Measured properties

composition	unit cell volume (measured) [Å³]
CuInTe2 (chalcopyrite, I-42d, Z = 4)	476
FeCoSn (P63/mmc, Z = 2, polycrystal, 295 K, powder X-ray diffraction)	79.14
BaSnO3 (cubic perovskite, Pm-3m, Z = 1)	69.33
La3Si2ClO8 (C2/c, Z = 4, diffraction)	828.7
Cs2SnI6 (cubic vacancy-ordered perovskite, Fm-3m, Z = 4, powder XRD)	1572
Rb2CO3 (α, P63/mmc, Z = 2, 838 K)	235.1
CrH (P63/mmc, 4 atoms per cell, powder, 8 K, neutron diffraction)	28.38
V2GaC (MAX phase, P63/mmc, 8 atoms per cell)	95.46
Mo3Si (A15, Pm-3n, 8 atoms per cell)	117.1
Co21Cr2B6 (Cr23C6 type (tau), Fm-3m, 116 atoms per cell)	1148
Zr7Ni10 (Pbca, Z = 4, diffraction)	1073
Rb2LiFeF6 (cubic elpasolite, Fm-3m, Z = 4, high-pressure form)	560.3
PdMnSb (F-43m, Z = 4)	248.3
Y(OH)3 (hexagonal, P63/m, 14 atoms per cell)	119.2
ZrFe4Si2 (P42/mnm, 14 atoms per cell, X-ray diffraction)	184.2
Er2Pd2O7 (pyrochlore, Fd-3m, 88 atoms per cell)	1031
Nb2C (Mo2C type, pseudohexagonal, P-3m1, 3 atoms per cell)	42.15
LaH15C5Br3O5 (Pna21, Z = 4, 173 K, diffraction)	1547
Pb3O4 (minium, P42/mbc, Z = 4)	512.7
HgS (zincblende, F-43m, Z = 4)	196.6
BePd (CsCl type, Pm-3m, Z = 1)	22.26
C3H6P2O3 (Pmn21, Z = 2, 173 K, diffraction)	311.3
Sr3CaIr2O9 (P21/c, Z = 4, 300 K, diffraction)	791.8
ThB2Ir3 (P6/mmm, Z = 1, diffraction)	83.06